DFT results

Task: estimate the r²SCAN result for F2NaRb in P4/nmm.
Answer: unsigned quadrupole coupling constant (QCC) of Na 1.48 MHz and highest ν_NQR(Na) 0.739 MHz

Task: estimate the r²SCAN result for B2C2Mg in Pnnm.
Answer: gravimetric heat capacity at constant volume (298 K) 0.886 J g⁻¹ K⁻¹

Q: What does r²SCAN give for a nearest-neighbor Y_Zr–Ga_Hf pair in HZO in Pc (an ordered alloy) (remark: the host may rearrange around Ga_Hf–Y_Zr(+2); the host may rearrange around Ga_Hf–Y_Zr(+1))?
A: The double donor level (2+/+) above Ev is -0.23 eV.

Q: What does r²SCAN give for AgCaHgLaO4 in P2/m?
A: The cell volume per atom is 18 Å³/atom.

Q: What does GGA-PBEsol give for GaLa3Si in P21/m?
A: The a is 6.864 Å, the unit-cell edge length b is 4.869 Å, the length of lattice vector c is 7.801 Å, the D_calc is 6.555 g/cm^3, the mean nearest-neighbour distance is 2.895 Å and the β (conventional cell) is 90.36 °.

Task: estimate the r²SCAN result for AgO4Te in P-1.
Answer: magnetic moment per atom 0.0 Bohr magnetons per atom

Task: estimate the r²SCAN result for the Mössbauer signal from 119Sn nuclei in Pt4SnSr2Zn3 in P-4m2.
Answer: Sn isomer shift relative to CaSnO3 or SnO2 1.75 mm/s, Mössbauer quadrupole splitting of tin 0.41 mm/s, EFG Vzz (Sn) -4.95 ×10²¹ V/m² and asymmetry parameter of the electric field gradient at Sn 0.00

Task: estimate the r²SCAN result for Al5W2 in P4/mbm.
Answer: Fermi-level density of states g(EF) in the presence of SOC 0.38 per eV per atom and cohesive energy with SOC 4.82 eV atom⁻¹

Q: What does r²SCAN give for AsBi2HO6 in Cm?
A: The me* along b is 0.34 mₑ, the effective electron mass at 4° to the a direction is 0.35 mₑ and the effective mass of electrons at an angle of 4° to the normal of the ab plane is 0.45 mₑ.

Task: estimate the LDA result for Hf3NbRh2 in P4/mmm.
Answer: electronic density of states near the Fermi level (within about 0.2 eV) 0.702 states/eV per atom

Q: What does r²SCAN give for Al31O48Ru in R3?
A: The cell volume per atom is 9 Å³/atom.

Q: What does r²SCAN give for Ni3PtSi4 in P21/m (at 600 K)?
A: The median mean free path Λ of thermal energy carriers is 24 nm, the thermal-conductivity-weighted median phonon group velocity is 3.0 km s⁻¹ and the median heat-carrier lifetime is 7.3 ps.

Task: estimate the r2SCAN+rVV10 result for Ga3Pd2Sr in P6/mmm (remark: doubtful: it includes the strain energy of another functional's geometry).
Answer: E_f -0.7 eV atom⁻¹

Task: estimate the GGA-PBEsol result for Cr4MoSc in F-43m (remark: without LO-TO splitting).
Answer: ω_max(Γ) 414 cm^-1

Q: What does HSE give for Sb_S in chalcopyrite silver aluminum sulfide (1 in 16)?
A: The theoretical max. energy gap near EF is 1.050 eV, the theoretical E_gap (HOMO-LUMO) is 0.860 eV, the net spin magnetisation per cell is 1 Bohr magnetons and the max. atomic spin moment ms is 0.422 Bohr magnetons.
As measured, undoped AgAlS2 (I-42d) has a band gap of 3.13 eV (single crystal, room-temperature gap).

Task: estimate the r²SCAN result for BePaPt in P63/mmc.
Answer: EFG Vzz (Be) 0.63 ×10²¹ V/m², asymmetry parameter of the electric field gradient at Be 0.00, unsigned quadrupole coupling constant (QCC) of Be 0.803 MHz and highest ν_NQR(Be) 0.402 MHz